Computed values

| Formula | Space group | System | Theory | Remark | Result | expt. |
|---|---|---|---|---|---|---|
| Ga4Al3As7 | Imm2 | neutral Ga monovacancy (VGa) (site 2 of 4), vs. pure elements, 28 atoms/cell | HSE06 | doubtful: it includes the strain energy of another functional's geometry | ΔEf 4.36 eV | - |
| Ag2HfCl6 | P-31m | - | rVV10 | - | V/N 25.6 Å^3/atom | - |
| CuMg2V2O8 | P-1 | - | r2SCAN+U | - | net magnetization 0.00 μ_B/atom | - |
| La4MnOS6 | P6_3mc | 300 K | r2SCAN | - | 100 × F_cubic/F_harmonic at classical thermal displacements 16; Γ_4ph as a percentage of Γ_total for heat-carrying phonons 23; coherences' conductivity κC as a percentage of total lattice thermal conductivity 52 | - |
| MgTeO4 | P2_1/c | - | r2SCAN shifted to the HSE06 gap | - | index of refraction at 589 nm for light polarized 24° from the c-axis 1.90; refractive index nb at 589 nm 1.92; index of refraction at 589 nm along a principal axis tilted 47° from a 1.96 | - |
| Hg2Ge2P3Sb | C2 | - | r2SCAN | doubtful | V/N 24.5 Å^3/atom | - |
| C12H8AgF6N6P | P-1 | - | r2SCAN+rVV10 | - | Pugh's ductility index (B/G) 2.30; longitudinal acoustic velocity 3.45 km s⁻¹; transverse speed of sound 1.81 km s⁻¹; average speed of sound 2.03 km s⁻¹; Debye characteristic temperature 274 K; minimal lattice thermal conductivity (k_min) 0.81 W/(m K) | - |
| bismuth metasilicate | Pnma | - | r2SCAN shifted to the HSE06 gap with spin–orbit coupling | - | photon energy at which the direct absorption coefficient reaches 1 μm⁻¹ 4.00 eV; calculated onset–gap separation (E_onset − E_gap) 0.55 eV; photon energy at which the direct absorption coefficient reaches 10 μm⁻¹ 4.20 eV; optical absorption coefficient for vertical transitions at a wavelength of 589 nm 0.00 per μm; maximum theoretical PV efficiency for a 0.5-micrometer-thick absorber (direct absorption only) 0.0 % | - |
| C12H12BiCl3N2 | P-1 | - | r2SCAN+rVV10 | - | energy above hull (E_hull) 177 meV atom⁻¹; energy of cohesion 4.76 eV per atom; theoretical density 2.29 g/cm3; formation energy E_f calculated with spin–orbit coupling (SOC) -0.188 eV per atom | - |
| Y6MoO12 | R-3 | interstitial H atom (H(i)) | DD-RSH-CAM | further charges may be stable | E(+1/0) - E_VBM 3.46 eV; donor ionization energy (+1/0) 1.67 eV | - |
| La2Pt4Ga3Sb | P-4m2 | - | r2SCAN | - | DOS at EF with SOC 0.50 per eV per atom | - |
| Eu2(CN2)F2 | P-3m1 | - | r2SCAN | - | net magnetization 2.00 μ_B/atom | - |
| SrAu3Ni2 | P6/mmm | - | PBEsol | - | lowest zone-center optical phonon frequency (negative if imaginary) 58.24 cm-1 | - |
| Li2TeS3 | P21/c | - | r2SCAN | - | calculated electronic band gap 1.37 eV | band gap = 1.95 eV (powder, diffuse reflectance) |
| Li3Pu2TiS6 | C2/m | - | r2SCAN | - | energy above hull (E_hull) 38 meV atom⁻¹; energy of cohesion 4.59 eV per atom; theoretical density 5.19 g/cm3 | - |
| Lu2MoO6 | I-42m | - | r2SCAN | - | Raman shift of the strongest line 961 cm-1; area percentage of the strongest Raman peak 50; scattering efficiency of the most intense Raman band 460 ×10⁻⁹ per cm per sr; total Raman scattering efficiency S 930 ×10⁻⁹ per cm per sr; average high-frequency dielectric constant ε∞ 4.00 | - |
| Cu3Co9O16 | C222 | - | r2SCAN+U | - | net magnetization 0.00 μ_B/atom | - |
| Fr2NiSe2 | Immm | - | r2SCAN+rVV10 | - | formation energy from the elements -0.90 eV per atom | - |
| Ba2Sr3Ge3Si4 | P-62m | - | r2SCAN | - | perceptual lightness L* 69; colour parameter a* -2; yellowness (b*) -8; chroma C* 9 | - |
| MgNiIn5 | P4/mmm | - | r2SCAN | - | unscreened Drude plasma frequency ħω_p 7.06 eV; lowest plasmon energy 11.75 eV; Q_LSP (−ε′/ε″) at 633 nm 0.91; solar absorptivity of the opaque material 21 %; light transmittance τv of a 10 nm layer 15 %; hyperbolic bandwidth 0.00 eV | - |
| LuMoO4Cl | P-1 | free carriers (electrons) | HSE06 with spin–orbit coupling | - | Seebeck coefficient α for a doping density of 1e+18/cm³ at 600 K -664 uV/K; Seebeck coefficient α for a doping density of 1e+19/cm³ at 600 K -466 uV/K; Seebeck coefficient α for a doping density of 1e+20/cm³ at 600 K -272 uV/K; Seebeck coefficient α for a doping density of 1e+21/cm³ at 600 K -109 uV/K | - |
| Be4Si11H21 | P-1 | - | HSE06 | - | calculated Eg^dir 3.14 eV | - |
| O3-potassium chromium disulfide | - | 600 K | r2SCAN | - | phononic part of the thermal conductivity for heat flow along the crystallographic a axis 5.5 W/(m K); κL along b 5.5 W/(m K); lattice thermal conductivity along [001] 2.5 W/(m K) | - |
| Fe2Al | P-3m1 | - | r2SCAN+rVV10 | - | net magnetization 1.57 μ_B/atom | - |
| KNa5AlAs3 | P-1 | - | r2SCAN | - | theoretical density 2.76 g/cm3; energy of cohesion 2.45 eV per atom | - |
| Cs3Pb2(CO3)3I | C2/m | - | r2SCAN | - | heat capacity per unit mass at constant volume and 298 K 0.288 J g⁻¹ K⁻¹ | - |
| Au (111) deposited on CsBr (110) | - | - | r2SCAN+rVV10 | this method failed a lab check: work of separation | ideal work of separation 0.454 J m-2 | - |
| Sc3Ge7 | Cmmm | - | r2SCAN | - | second-order elastic constant C44 34.3 GPa; second-order elastic constant C55 70.4 GPa; second-order elastic constant C66 42.3 GPa | - |
| Ag2Au4Zn5 | C2/m | - | r2SCAN | - | reflectance at a wavelength of 450 nm 76 %; reflectance at a wavelength of 550 nm 81 %; reflectance at a wavelength of 633 nm 84 %; reflectance at a wavelength of 650 nm 85 % | - |
| YGa2 | P6/mmm | - | r2SCAN | - | Drude plasma energy 4.8 eV; RMS Fermi speed 0.71 ×10⁶ m/s; density of states at the Fermi level for both spins 0.37 per eV per atom; λ 0.58; transport electron-phonon coupling constant 0.56; energy below which phonons contribute 50% of the transport coupling constant λtr 9.8 meV | - |
| PdSbAs2 | C2/m | - | r2SCAN | - | density of states at the Fermi level 0.34 per eV per atom | - |
| R-niobium(V) oxide | C2/m | (100)-oriented surface, top layer O, then NbO, from the bulk band edges | r2SCAN | - | surface EA 4.48 eV | Nb2O5 (phase not stated): surface electron affinity = 4.25 eV |